1. Ta3WRu2 (P4/mmm): DFT (r2SCAN) states at the Fermi level per eV per atom of its element (Ta 5d) 0.47, states at the Fermi level per eV per atom of its element (W 5d) 0.22, states at the Fermi level per eV per atom of its element (Ru 4d) 0.68
2. CuAu2Zn (P4/mmm): DFT (r2SCAN) states at Fermi level with spin-orbit coupling 0.29 per eV per atom
3. CdI (P63/mmc), temperature: 600, bands: hse06, carriers: holes, doping: 19: strained cells' levels (r²SCAN, without spin-orbit coupling) holes' deformation potential 2.2 eV
4. PtAlO4 (Cmmm): SevenNet-l3i5 (machine-learned potential) lowest optical phonon at the zone centre (negative if imaginary) 118.4 cm⁻¹
5. Mg2SnSiP4 (I-4), silicon-site vacancy, growth conditions most conducive to defect formation: r²SCAN with HSE06 band edges formation energy with Fermi level at valence band top (charge +4) 1.65 eV, formation energy with Fermi level at valence band top (charge +3) 1.02 eV, formation energy with Fermi level at valence band top (charge +2) 0.74 eV, formation energy with Fermi level at valence band top (charge +1) 1.20 eV, formation energy with Fermi level at valence band top (charge 0) 1.91 eV, formation energy with Fermi level at valence band top (charge -1) 4.21 eV
6. ThCoNiGa2 (P4/nmm): DFT (r2SCAN) magnetic moment 0.00 μB per atom
7. cubic indium antimonide (100)/trigonal praseodymium(III) oxide (0001): r²SCAN+rVV10 work of separation 0.573 J/m², shortest distance across 2.19 Å, interface dipole 0.630 eV
8. Cd2WMoN4 (P-6m2): DFT (r2SCAN) density 10.21 g/cm³, mean distance to the nearest neighbour 2.200 Å, lattice constant a 2.973 Å, lattice constant c 11.91 Å, mean distance from the Cd site to its 6 nearest neighbours 2.434 Å
9. MgZn3Se4 (I-42m), zinc self-interstitial, growth conditions most conducive to defect formation: r²SCAN with HSE06 band edges (remark: further charges may be stable) formation energy with Fermi level at valence band top (charge +2) -1.19 eV, formation energy with Fermi level at valence band top (charge +1) 0.95 eV, formation energy with Fermi level at valence band top (charge 0) 3.21 eV
10. Cu2InAlS4(100) surface (I-42m), film 13.5 angstroms in thickness: WC surface electron affinity 3.97 eV
11. Zr3TaCo8 (R3m): DFT (r2SCAN) field gradient Vzz (Ta) -1.54 ×10²¹ V/m², field gradient's asymmetry (Ta) 0.00, quadrupole coupling size (Ta) 118 MHz, highest NQR line (Ta) 25.3 MHz
12. Ag2PbSeS (I4cm): r²SCAN+rVV10 mean Bader basin volume (Ag) 20.1 Å³, mean Bader basin volume (Pb) 24.8 Å³, mean Bader basin volume (Se) 30.5 Å³, mean Bader basin volume (S) 24.5 Å³
13. LiGa(NH2)4 (P21): r²SCAN+rVV10 (remark: without LO-TO splitting) highest zone-center phonon 3569 cm⁻¹
14. Cu2In2Sb (P-3m1): MACE-MPA-0 (machine-learned potential) lowest optical phonon at the zone centre (negative if imaginary) 64.29 cm⁻¹
15. orthorhombic GdTiO3: r²SCAN+U specific heat at 300 K 0.401 J/(g K)
16. Ti2VPt5 (Ibam): DFT (r2SCAN) field gradient Vzz (Ti) -0.97 ×10²¹ V/m², field gradient's asymmetry (Ti) 0.63, quadrupole coupling size (Ti) 5.82 MHz, highest NQR line (Ti) 1.19 MHz, field gradient Vzz (V) -1.56 ×10²¹ V/m²
17. Zr2Rh3Zn2 (C2/m): DFT (r2SCAN) mean interband ε2 from 800 to 2500 nm 31
18. Na6MnO4 (P63mc): r²SCAN+U shifted to the HSE06 gap calculated onset above band gap 0.03 eV, onset of direct absorption at 10 per μm 4.19 eV, direct absorption at 589 nm 3.0 per μm, efficiency of an ideal solar cell 0.5 μm thick by direct absorption 23.0 %
19. B20 NiSi (P213): BEEF-vdW (remark: without LO-TO splitting) highest zone-center phonon 372 cm⁻¹; vs experiment: NiSi (Pnma): highest zone-centre phonon 398 cm⁻¹ (film, Raman scattering at room temperature)
20. Au4Mg3 (Immm): SevenNet-l3i5 (machine-learned potential) lowest optical phonon at the zone centre (negative if imaginary) 42.40 cm⁻¹
21. InSb3S6 (Cmc21), 2D sheet, 2-layer slab: HSE06+D3 cleavage energy 0.28 J/m²
22. titanium(0001)/cobalt monosilicide (001) interface: r²SCAN+rVV10 (remark: this method failed its lab check) work of separation 4.50 J/m², work of adhesion (at most twice the metal's surface energy) 4.50 J/m², contact angle 29 degrees
23. CaAuSi (P-6m2): hybrid DFT (HSE06) density of states within about 0.2 eV of the Fermi level 0.303 states/eV per atom, mean Fermi velocity 8.495 10⁵ m/s
24. TiCoB (Cmcm): DFT (PBEsol) density 6.33 g/cm³, energy above competing phases 141 meV/atom, states at Fermi level 0.78 per eV per atom
25. orthorhombic yttrium fluoride (010) with an orthorhombic iridium monosilicide (101) overlayer: r²SCAN+rVV10 with HSE06 band edges (remark: this method failed a lab check: a barrier's change between two metals on one substrate) electron barrier 3.99 eV, hole barrier 6.33 eV
26. CaBi2O4 (C2/c), O vacancy, site 8f at 0.1 0.06 0.28: hybrid DFT (HSE06) (remark: further charges may be stable) transition level above valence band (+2/+1) 2.48 eV, transition level below conduction band (+2/+1) 1.19 eV, transition level above valence band (+1/0) 2.50 eV, transition level below conduction band (+1/0) 1.16 eV
27. CoIr4Ga5 (P4/mmm): DFT (r2SCAN) bulk modulus 231 GPa
28. K3Cu2O4 (Cmcm): r²SCAN and HSE06 strongest infrared line 512 cm-1, strongest infrared line's intensity 791 km/mol, total infrared intensity 2834 km/mol, highest polar longitudinal frequency 656 cm-1
29. RaSrBiI (R3m): r²SCAN+rVV10 nearest neighbours (Sr–Bi) 3.33 Å, nearest neighbours (Ra–Bi) 3.52 Å, nearest neighbours (Sr–I) 3.63 Å
30. Pt5GaSi (P4/mmm): DFT (r2SCAN) (remark: metallic, and in good metals electrons carry most of the heat) bulk over shear modulus 2.81, longitudinal sound speed 4.52 km/s, transverse sound speed 2.22 km/s, mean sound speed 2.50 km/s, Debye temperature 300 K, minimum lattice thermal conductivity 0.81 W/(m K)
31. Ca7CuPt2O12(001) surface (C2), outermost layer Ca, subsurface O, from the bulk band edges: DFT (r2SCAN) surface ionization energy 4.24 eV
32. BaPd(IO3)4 (P1): hybrid DFT (HSE06) calculated band gap 3.86 eV; vs experiment: band gap 1.97 eV (UV-vis diffuse reflectance)